Calculated properties

With r2SCAN+D3(BJ), we obtain for hexagonal BaCdNH (No. 186) a volume of 18.7 Å³/atom.
As measured, unstrained In2O3 (R-3c) has a volume of 12.61 Å³/atom (diffraction). Calculations on Rh2O3(II)-type In₂O₃ ((010) in-plane biaxial strain of +3%) with PBEsol yield a volume of 12.8 Å³/atom.
In the lab, unstrained MgTe (P63mc) shows a volume of 33.00 Å³/atom (diffraction). With PBEsol, we obtain for zincblende MgTe ((001) in-plane biaxial strain of +0.8%) a volume of 33.5 Å³/atom.
Calculations on triclinic Y₁₅Bi₁₆NiO₄₈ (yttrium bismuth nickel oxide) (No. 1) with r2SCAN yield a volume of 16.0 Å³/atom.
Calculations on monoclinic Pb₂SnHgSe₄ (lead tin mercury selenide) (No. 10) with r2SCAN yield a volume of 27.4 Å³/atom.
Measurements on Pt3Te4 (R-3m) find a volume of 23.21 Å³/atom (diffraction). With rev-vdW-DF2, we obtain for mitrofanovite Pt₃Te₄ a volume of 23.9 Å³/atom.
With r2SCAN+U, we obtain for orthorhombic Ca₂Pb₂CuFeO₆ (No. 30) a volume of 14.6 Å³/atom.
Calculations on triclinic Ca₃MgAs₂N₆ (No. 1) with PET-OMat-S (machine-learned potential) yield a volume of 14.7 Å³/atom.
With PBEsol, we obtain for rhombohedral In₂Al₃As₃P₂ (No. 160) (under 4.5 GPa pressure) a volume of 22.5 Å³/atom.
Calculations on monoclinic Sc₃CoGe₃ (scandium cobalt germanide) (No. 12) with r2SCAN yield a volume of 17.6 Å³/atom.
With AM05, we obtain for CdSiPBi (I212121) a volume of 26.4 Å³/atom.
Calculations on Rb3ThPu2Se6 (C2/m) with r2SCAN+rVV10 yield a volume of 32.3 Å³/atom.